AlGa4PAs4 (R3m), at 2 GPa | DD-RSH-CAM | calculated minimum vertical band gap: 1.899 eV
Al3In2PAs4 (Imm2), under biaxial strain of +3% in the (001) plane | evGW@r²SCAN | calculated minimum vertical band gap: 1.836 eV
WSTe (P6_3mc) | HSE06@PBE | calculated minimum vertical band gap: 1.966 eV
wurtzite cadmium telluride (P6_3mc), under +2.4% shear between [11-20] and [1-100] | DSH | calculated minimum vertical band gap: 1.647 eV [measured: CdTe (P63mc): band gap 1.47 eV (film, UV-Vis absorption)]
Ga5AgS8 (F-43m), on the lattice of Sc5AgS8 | r²SCAN (remark: doubtful: the gap is so narrow that the bands may be crossed or inverted) | calculated minimum vertical band gap: 0.141 eV
TlHgRbCl6 (P312) | HISS | calculated minimum vertical band gap: 3.872 eV
NiAs-type MgSe (P63/mmc) | WC | calculated minimum vertical band gap: 2.356 eV [measured: MgSe (zincblende, F-43m): band gap 4.0 eV]
magnesium metavanadate (MgV2O6) (C2/m), -1.2% [100] uniaxial strain | HSE06 (remark: doubtful: a label or description may not fit the structure that was computed) | calculated minimum vertical band gap: 4.324 eV
3R-silver indium oxide, +2% [11-20] uniaxial strain | HSE06 | calculated minimum vertical band gap: 2.592 eV [measured: unstrained AgInO2 (3-layer polytype, R-3m): smallest direct gap 3.0 eV (powder, diffuse reflectance)]
ZnHgMg2S4 (R3m) | HSE06 | calculated minimum vertical band gap: 2.111 eV
LiBaBSe3 (C2/m), at 6 GPa | PBEsol | calculated minimum vertical band gap: 1.020 eV
ordered HfS1.2Se0.8 (C2/m) | HISS | calculated minimum vertical band gap: 2.010 eV
InHgN3O6 (R3) | r²SCAN | calculated minimum vertical band gap: 1.790 eV
Al6P3AsSb2 (P3m1) | revTPSS | calculated minimum vertical band gap: 0.295 eV
C6H12N2O8 (P-1), at 2 GPa | HSE06+D3 | calculated minimum vertical band gap: 5.720 eV
GaAlB2N4 (R3m), +0.5% biaxial strain in the (0001) plane | LAK | calculated minimum vertical band gap: 4.343 eV